According to r2SCAN meta-GGA, MgMn2N2 in C2/m has a maximum local moment m_max of 2.94 Bohr magnetons, a magnetisation μ0M of 0.00 T, an abs(P(EF)) of 0.0 % and a ferromagnetic stabilization energy relative to the lowest competing magnetic order of -423 meV per magnetic atom.
At the DFT (PBEsol) level, SrCu2Zn in R-3m (wavelength: 633, thickness: 10) shows a lowest principal plasma energy of 3.93 eV, a reflectance at 633 nm of 72 %, a LSPR quality factor −ε′/ε″ (λ = 633 nm) of 1.84, a CIE 1976 lightness (L*) of 84, a color coordinate a* of 5 and a CIE 1976 colour parameter b* of 7.
At the r²SCAN+U level, yavapaiite-type BaMo(PO4)2 shows a formation energy of -2.70 eV atom⁻¹.
According to r2SCAN meta-GGA, K2ZrWO6 in Fm-3m has a high-frequency dielectric constant of 4.95, a frequency of the lowest-lying optical mode of 76 cm^-1, a highest phonon frequency at Γ with the non-analytical term correction of 912 cm^-1, a greatest of the three principal refractive indices of 2.23 and a largest principal value of Z*(Zr) of 7.60 e.
At the isotropic Eliashberg theory in PBEsol level, YSn2 in Cmmm shows an isotropic Migdal–Eliashberg critical temperature of 0.3 K.
At the r²SCAN+U level, KMnFeF7 in Imma shows a calculated density of 3.15 g/cm³.
According to DFT (PBEsol), 3C-SiC in F-43m (-2.4% biaxial strain in the (001) plane) has an average volume per atom of 10.0 Å³ per atom. In the lab, unstrained SiC (F-43m) shows a volume of 10.35 Å³/atom (diffraction).
According to PBEsol+DMFT at 600 K, paramagnetic, TiBr3 (titanium tribromide) in Pm-3m (double counting: following, kelvin: 600) has a theoretical paramagnetic-phase band gap from dynamical mean-field theory of 0.0 eV, a m*/m_band (DMFT) of 2.2, a DMFT-calculated electronic heat capacity coefficient per f.u. of 16.7 mJ/(mol K²), a largest long-lived local moment along one axis in paramagnetic DMFT of 0.7 Bohr magnetons and a max. local √⟨m_z²⟩ (DMFT) of 1.51 Bohr magnetons.
At the GW (G0W0 from PBE) level, rock-salt calcium selenide (at 6 gigapascals) shows a theoretical band gap of 3.22 eV. In experiments on CaSe (NaCl structure, Fm-3m) at ambient pressure, the band gap is 3.85 eV (2 K, indirect, X-Gamma).
According to r²SCAN+rVV10, 1T-Sc2CCl2 in P-3m1 has a m*_DOS,e of 2.00 m₀, a lightest principal electron mass of 0.44 m₀, a largest principal value of the conduction-band effective mass tensor of 3.14 m₀, an interband spacing to the next-higher band at the electron band edge of 3.11 eV, a hole DOS mass of 4.07 m₀ and a mh* along the lightest direction of 1.29 m₀.
At the PET-OMAD-S (machine-learned potential) level, B2 cesium bromide (remark: without LO-TO splitting) shows a highest-frequency Γ mode without LO–TO splitting of 67 cm^-1. When it is measured, the highest zone-centre phonon is 76.39 cm⁻¹ (measured phonon dispersion).
According to HSE06 hybrid DFT, half-Heusler LuPtSb has a theoretical band gap of 0.61 eV.